Crystal	Space group	Case	Method	Remark	Result	measured
LaHfIn6	P4/mmm	-	r2SCAN meta-GGA	-	mean Bader atomic volume of lanthanum 23.2 Å3; mean Bader atomic volume of hafnium 19.1 Å3; mean Bader atomic volume of indium 25.7 Å3	-
Ba<sub>2</sub>Rh<sub>2</sub>Sn<sub>2</sub>N (barium rhodium tin nitride)	C2/m, monoclinic	-	r2SCAN meta-GGA	-	average Bader charge of Ba 1.30 e; average Bader charge of Rh -0.62 e; average Bader charge of Sn -0.10 e; average Bader charge of N -1.17 e	-
C<sub>28</sub>H<sub>46</sub>Li<sub>2</sub>N<sub>4</sub>	P-1, triclinic	-	HSE06 hybrid DFT	-	calculated band gap 1.20 eV	-
RbCl(100)/SrH<sub>2</sub>(100)	-	-	r2SCAN+rVV10	-	ideal work of separation 0.243 J/m²; shortest interfacial contact distance 2.78 angstrom; dipole-induced potential shift at the interface -1.60 eV	-
SrNbO3	Imma	-	r2SCAN meta-GGA	-	atomic volume 13.1 Å^3/atom	SrNbO3 (Pnma): volume = 13.07 Å³/atom (diffraction)
Tl2CdSnCl6	R-3	-	r2SCAN+rVV10 shifted to the HSE06 gap	-	refractive index for 589 nm light polarised normal to the c axis 2.17; refractive index for 589 nm light polarised parallel to the c-axis 2.10	-
chromium(III) vanadate	Pmn2<sub>1</sub>, orthorhombic	-	r2SCAN+U	-	effective density of states in the valence band at 300 K 6.6e+19 cm^-3; ΔE to next VB (same spin) 0.00 eV; absolute VBM↑–VBM↓ separation 1.03 eV	-
UIr<sub>2</sub>Ge<sub>2</sub> (uranium iridium germanide)	I4/mmm, tetragonal	biaxial ε<sub>∥</sub> = +3%, (001) plane	DFT (PBEsol)	not the ground state	atomic volume 17.7 Å^3/atom	-
AgMg<sub>2</sub>InTe<sub>4</sub> (silver magnesium indium telluride)	I-42m, tetragonal	n-type conduction	r2SCAN+SOC	-	maximum power factor per unit relaxation time (PF/τ) for Seebeck magnitudes ≥ 100 μV/K at 300 K 1.7 ×10¹⁰ W/(m K² s); maximum power factor per unit relaxation time (PF/τ) for Seebeck magnitudes ≥ 100 μV/K at 600 K 14 ×10¹⁰ W/(m K² s)	-
MoTeS on SnSe2	-	-	r2SCAN+rVV10	-	binding energy per unit area 15.30 meV Å⁻²; vertical distance between the layers 3.343 angstrom; interface dipole (ID) 0.057 eV	-
Gd<sub>3</sub>GaO<sub>6</sub> (gadolinium gallium oxide)	Cmc2<sub>1</sub>, orthorhombic	-	r2SCAN meta-GGA	-	dν/dP of the highest-wavenumber mode 3.5 cm-1/GPa; Grüneisen constant of the highest-frequency vibration 0.77; minimum Grüneisen coefficient of vibrational modes with wavenumbers of at least 50 cm-1 0.3; bulk modulus (K) 144 GPa	-
SnTi2Te3Se3	P3m1	on the lattice of SnPd2Te3Se3	r2SCAN-L	-	N(E) within ~0.2 eV of E<sub>F</sub> 0.664 states/eV per atom	-
cerium(III) vanadate	I4<sub>1</sub>/amd, tetragonal	at T = 600 K	r2SCAN+U	-	lattice contribution to the thermal conductivity parallel to a 3.5 W/(m K); lattice thermal conductivity along the b axis 3.5 W/(m K); LTC along the c-axis 5.0 W/(m K)	-
ZrGeSe3S	Cmc21	-	r2SCAN+rVV10	-	single-axis rms displacement u<sub>rms</sub> (Zr, 298 K) 0.089 angstrom; single-axis rms displacement u<sub>rms</sub> (Ge, 298 K) 0.100 angstrom; single-axis rms displacement u<sub>rms</sub> (Se, 298 K) 0.103 angstrom; single-axis rms displacement u<sub>rms</sub> (S, 298 K) 0.112 angstrom	-
NaCa<sub>2</sub>AgBr<sub>6</sub> (sodium calcium silver bromide)	R3, rhombohedral	point defect Lu<sub>Ca</sub> (site 1 of 2), 1 out of 6	r2SCAN meta-GGA	-	substitution energy E<sub>sub</sub> 2.36 eV	-
Cs<sub>2</sub>RbPb<sub>2</sub>Cl<sub>7</sub> (cesium rubidium lead chloride)	I4/mmm, tetragonal	-	r2SCAN+rVV10	-	energy above the convex hull 49 meV per atom; cohesive energy (E<sub>coh</sub>) 3.35 eV/atom; ρ<sub>calc</sub> 3.83 g/cm3; E<sub>form</sub> (SOC) -1.815 eV/atom	-
Zr<sub>2</sub>Ni<sub>2</sub>Cu intermetallic	P4/mbm, tetragonal	-	r2SCAN meta-GGA	-	intraband plasma frequency 4.11 eV; v<sub>F</sub>,rms 3.89 ×10⁵ m/s; figure of merit ρ<sub>0λ</sub> 12.0 ×10⁻¹⁶ Ω m²; minimum plasma energy ħω_p 3.75 eV; maximum Drude plasma frequency 4.75 eV; product of bulk resistivity and mean free path (ρ<sub>0λ</sub>) along the optimal axis 9.64 ×10⁻¹⁶ Ω m²	-
SrV<sub>3</sub>O<sub>8</sub> (strontium vanadium oxide)	C2/m, monoclinic	(0 0 1) face, top layer a half-occupied layer of Sr, then O	r2SCAN+U	-	mean in-plane tensile surface stress -0.1 N/m	-
FeTa2O6	Pbcn	-	r2SCAN+U	-	mean Bader atomic volume of iron 9.5 Å3; mean Bader atomic volume of tantalum 9.3 Å3; mean Bader atomic volume of oxygen 12.7 Å3	-
Cs<sub>2</sub>Te<sub>2</sub> (cesium telluride)	Pbam, orthorhombic	n-type conduction	HSE06+SOC	-	Seebeck coefficient S at T = 300 K and doping concentration 1e+18 cm⁻³ -586 uV/K; Seebeck coefficient S at T = 300 K and doping concentration 1e+19 cm⁻³ -389 uV/K; Seebeck coefficient S at T = 300 K and doping concentration 1e+20 cm⁻³ -201 uV/K; Seebeck coefficient S at T = 300 K and doping concentration 1e+21 cm⁻³ -55 uV/K	-
Ac<sub>2</sub>SeO<sub>6</sub>	Fm-3m, cubic	-	r2SCAN meta-GGA	-	d<sub>NN</sub>(Se–O) 1.80 angstrom; d<sub>NN</sub>(Ac–O) 2.78 angstrom	-
γ′-trinickel aluminide	-	-	HISS	-	calculated band gap 0.00 eV	band gap = 0 eV (Cu3Au type, a metal, no gap)
Rb<sub>3</sub>NbS<sub>4</sub> (rubidium niobium sulfide)	Pnma, orthorhombic	-	r2SCAN+rVV10	-	Nb-site V<sub>zz</sub> -1.47 ×10²¹ V/m²; η<sub>Q</sub>(Nb) 0.66; modulus of the niobium nuclear quadrupole coupling e²Qq/h 11.4 MHz; highest Nb NQR frequency 1.83 MHz	-
monofluorosilane	P2<sub>1</sub>/c, monoclinic	-	r2SCAN+rVV10	-	hole effective mass at 24° from [101] 3.1 m₀; b-axis hole mass m<sub>h</sub>,b 5.6 m₀; hole effective mass at 12° from [10−1] 8.6 m₀	-